- Ba4P2O in Cmce, -1% biaxial strain in the (001) plane: DFT-HSE06 volume 31 Å³/atom
- MgZrCo₄ in F4̄3m, cubic: DFT-r2SCAN (remark: doubtful) volume 13 Å³/atom
- ScRhIr6 in Fm-3m: DFT-r2SCAN volume 14 Å³/atom
- K2PCl5 in I4mm: SevenNet-l3i5 (machine-learned potential) volume 29 Å³/atom
- Ta₂PtS₇ in C2/m, monoclinic: r2SCAN+D4 volume 20 Å³/atom
- Na₂LiScF₆ in P2₁/c, monoclinic: DFT-r2SCAN volume 12 Å³/atom
- LuTeH in P6̄m2, hexagonal: TM volume 18 Å³/atom
- In2Se3 in Fddd: r2SCAN+rVV10 volume 26 Å³/atom; vs experiment: In2Se3 (R-3m): volume 27.85 Å³/atom (diffraction)
- CsRbIn₂Pb₂ in P4mm, tetragonal: DFT-r2SCAN volume 39 Å³/atom
- ZrHfGeS₆ in P3m1, trigonal: rVV10 volume 22 Å³/atom
- C₁₂H₁₄ClN₅O₂S in P1̄, triclinic: r2SCAN+rVV10 volume 10 Å³/atom
- KCaInSe₃ in Cmcm, orthorhombic: r2SCAN+rVV10 volume 30 Å³/atom
- Ta₄Hf₃NbC₄ in P1, triclinic: DFT-PBEsol volume 14 Å³/atom
- Al3Cm3Si3O12N2 in C2: DFT-r2SCAN volume 12 Å³/atom
- Y₁₀BC in P2₁/m, monoclinic, (2+2) SL: DFT-PBEsol volume 27 Å³/atom
- LaAg₂GeSi in I4mm, tetragonal, (001)-plane biaxial strain: -1.2%: r2SCAN-L volume 20 Å³/atom
- Ti₅Co₄Al in P4/mmm, tetragonal: EAM (force field) (remark: doubtful: it relaxed to a cell whose proportions differ from the given one's by over 8%) volume 15 Å³/atom
- BaO in P6₃mc, hexagonal: DFT-r2SCAN volume 26 Å³/atom
- Nb₂PtSe₄S₂ in C2/m, monoclinic: r2SCAN+rVV10 volume 21 Å³/atom
- CsK₂InCl₄ in P2/m, monoclinic: r2SCAN+rVV10 volume 33 Å³/atom
- C₈H₆Se₂ in P2₁/c, monoclinic, 1.5 GPa: PBEsol+D3(BJ) volume 10 Å³/atom
- Cu2Au3Zn4 in Immm: DFT-r2SCAN volume 15 Å³/atom
- NbZnAl in Amm2, orthorhombic: DFT-r2SCAN volume 15 Å³/atom
- BaSr₂CaSe₄ in Cmmm, orthorhombic, (010)-plane biaxial strain: -1.5%: DFT (LDA) volume 28 Å³/atom
- Tl₂PdCl₆ in Fm3̄m, cubic: r2SCAN+rVV10 volume 25 Å³/atom
- MgNi₂Al in P6₃/mmc, hexagonal: vdW-DF-cx volume 14 Å³/atom
- TiCuAl3 in P3m1: PET-MAD-S 1.6 (machine-learned potential) volume 16 Å³/atom
- RuAsPo in P2₁/c, monoclinic: DFT-r2SCAN volume 21 Å³/atom
- Sc₀.₃₇₅Y₀.₆₂₅VO₄ in I4₁/amd, tetragonal, substitutionally disordered alloy: DFT-r2SCAN volume 13 Å³/atom
- Au₂InBi₃ in Amm2, orthorhombic: DFT-r2SCAN volume 26 Å³/atom
- Pb₀.₉₃₈V₀.₀₆₂O in P4/nmm, tetragonal, substitutionally disordered alloy: r2SCAN+rVV10 volume 19 Å³/atom
- SrMg₅In₆ in Cmmm, orthorhombic: DFT-r2SCAN volume 24 Å³/atom